| Crystal | Symmetry | System | Method | Remark | Result | expt. |
|---|---|---|---|---|---|---|
| amorphous O60Ga40 | - | molybdenum at the gallium position, mean over sites | HSE | this method failed its lab check; a learned potential made the glass; often metastable | transition level ε(0/-1) measured from the VBM 4.76 eV; transition level ε(0/-1) measured down from the CBM -1.01 eV | - |
| NbPS | Immm | - | r²SCAN | - | E_form -0.96 eV atom⁻¹ | - |
| yavapaiite-type SrGeP2O8 | C2/m | neutral germanium-site vacancy, Ge-rich | r²SCAN | - | energy of formation 11.96 eV | - |
| h-boron nitride | - | pair made of magnesium at the boron position and boron on the nitrogen site | r²SCAN | B_N–Mg_B(-3) has rearranged away from the named sites; B_N–Mg_B(-3) may not be converged | metastable transition level ε(-2/-3) measured from the VBM 4.49 eV | - |
| film of Fm-3m KI(100) on P-421m AgYTe2(100), fit 2 | - | - | r2SCAN+rVV10 | - | W_sep 0.138 J/m2; smallest cross-interface atomic separation 3.73 Å; interfacial dipole -0.0760 eV | - |
| ZnMnFe4O8 | F-43m | - | r2SCAN+U | - | DOS effective mass md* of the conduction band 1.5 mₑ; conduction-band effective DOS at 300 K 4.7e+19 cm⁻³; energy offset of the next same-spin conduction band 0.00 eV; E_CBM(opposite spin) − E_CBM 1.92 eV; valence-band hole effective mass 1.6 mₑ; density of states effective mass of holes 2.7 mₑ | - |
| FeMgSi2Te2 | C2/m | - | r²SCAN | - | volume per atom 20.2 Å³/atom | - |
| K2Pd3S4 | Fddd | at 300 K | r²SCAN | - | lattice component of thermal conductivity (κl) 1.4 W/(m·K); κ_lat without phonon-isotope scattering 1.4 W/(m·K); κph with boundary scattering for 100 nm grains 1.2 W/(m·K); lattice thermal diffusivity αL 0.83 mm²/s; heat capacity at constant volume (Cv) 1.63 MJ/(m³ K); mode-heat-capacity-weighted average anharmonic linewidth as a percentage of frequency 3.4 | - |
| wurtzite magnesium telluride | - | - | HSE06+D3 | - | volume per atom 33.1 Å³/atom | volume = 33.00 Å³/atom (diffraction) |
| Ga3AlNAs3 | Amm2 | - | PET-MAD-S 1.6 (machine-learned potential) | - | lowest ω_opt(Γ) (< 0 if imaginary) 38.78 cm-1 | - |
| UTl2GeTe4 | P2/m | - | r2SCAN+rVV10 | - | distance to the convex hull 40 meV/atom; E_coh per atom 3.61 eV atom⁻¹; density ρ 7.65 g/cm3 | - |
| GaAg5Mn2 | Pbam | - | PET-OMat-S (machine-learned potential) | not the ground state | compression modulus 86 GPa | - |
| CaAu2Si2 | I4/mmm | (001) surface, ending in half a plane of Au over Si | r²SCAN | - | mean tensile surface stress (τ11 + τ22)/2 -0.8 N/m | - |
| α-PbO2-type magnesium fluoride | - | hydrogen interstitial defect | HSE | - | transition level ε(+1/-1) measured from the VBM 7.12 eV; transition level ε(+1/-1) measured down from the CBM 2.54 eV | - |
| half-Heusler CoZrSb | F-43m | - | r²SCAN | - | compression modulus 146 GPa | bulk modulus = 135 GPa |
| Pb0.622Ge0.378Se | Fm-3m | chemically disordered alloy | HSE | The cell didn't keep the structure that is given, since the atoms of one kind of site moved 0.12 Å together, so its values are those of a distorted form | computed E_gap with SO coupling 0.82 eV | - |
| Pd3NiAs8 | R-3 | - | r²SCAN | - | worst-axis resistivity scaling figure of merit ρ0 × λ 49.4 ×10⁻¹⁶ Ω m² | - |
| MgFeCrO4 | P4122 | - | r2SCAN+U shifted to the HSE06 gap | - | long-wavelength refractive index 2.03; high-frequency dielectric constant ε∞ 4.12; index of refraction at 589 nm 2.10; double refraction at long wavelengths 0.000; birefringence at 589 nm 0.001; V-number 18 | - |
| LaSbO4 | P21/c | N on O's site, site 4e at 0.26 0.56 0.47, in the growth that favours it most | r2SCAN with HSE06 band edges | - | formation energy with the Fermi level at midgap 3.32 eV | - |
| GaPt2Hf2Sb | I-42d | - | HSE | - | computed band gap 1.30 eV | - |
| HfK2O3 | Pnma | - | r²SCAN | - | computed minimum direct band gap 4.31 eV | - |
| film of P3221 SiO2(10-10) on Pnma SnSe(100) | - | - | r2SCAN+rVV10 | - | smallest cross-interface atomic separation 2.00 Å | - |
| MoMgCa2O6 | P21/c | at 300 K | r²SCAN | - | frequency at which the normalised accumulated lattice thermal conductivity reaches 50% 78 cm-1; frequency at which the normalised accumulated lattice thermal conductivity reaches 90% 212 cm-1 | - |
| Sr3Cd/a-Al2O3 stack | - | - | r²SCAN | a learned potential made the glass | work function Φ of the detached electrode 2.563 eV | - |
| CdCo2O3 | P3m1 | - | MACE-MPA-0 (machine-learned potential) | not the ground state; without LO-TO splitting | maximum zone-center phonon frequency (no LO-TO splitting) 536 cm-1 | - |
| Be2Si2P3Bi | C2 | - | SCAN+rVV10 | - | E_form -0.19 eV atom⁻¹ | - |
| Ta3Al5 | Cmmm | - | r²SCAN | - | modulus of rigidity (G) 79.6 GPa; Young's modulus (Y) 203 GPa; Poisson's ratio σ 0.28; density ρ 8.70 g/cm3; B 152 GPa; elastic anisotropy (universal index) 1.6 | - |
| praseodymium oxyselenide (Pr2O2Se) | P-3m1 | - | HSE | - | high-frequency dielectric constant ε∞ 4.97; index of refraction 2.23; refractive index anisotropy (Δn) 0.012; sub-bandgap reflectance 0.145; electronic dipole polarizability 13.7 Å³ per formula unit | - |
| NiCo3GeSi3 | R3 | - | r²SCAN | - | near-Fermi-level density of states (DOS, window half-width ≈ 0.2 eV) 0.382 states/eV per atom | - |
| PtCo2 | P-3m1 | double counting: fixed, kelvin: 600 | PBEsol+DMFT at 600 K with a fixed double counting, paramagnetic | - | computed paramagnetic-phase band gap from dynamical mean-field theory 0.0 eV; effective mass enhancement from dynamical mean-field theory 2.60; DMFT Sommerfeld coefficient Cel/T per formula unit 57.0 mJ/(mol K²); largest PM-state long-lived site magnetic moment along one axis calculated with DMFT 1.10 μB; maximum DMFT instantaneous local moment √⟨m_z²⟩ 1.73 μB | - |
| YbCl2 | Pbca | - | r2SCAN-L | - | E_form -2.51 eV atom⁻¹ | formation enthalpy = -2.762 eV/atom (298 K) |
| BiCrVTi5 | Pmm2 | double counting: fixed, bands: pbesol, kelvin: 600 | PBEsol+DMFT at 600 K with a fixed double counting | - | relative DMFT spectral weight of the magnetic ions at the poorer gap edge (taken as 0 for no gap or a gap set by a wide band) 0.00 % | - |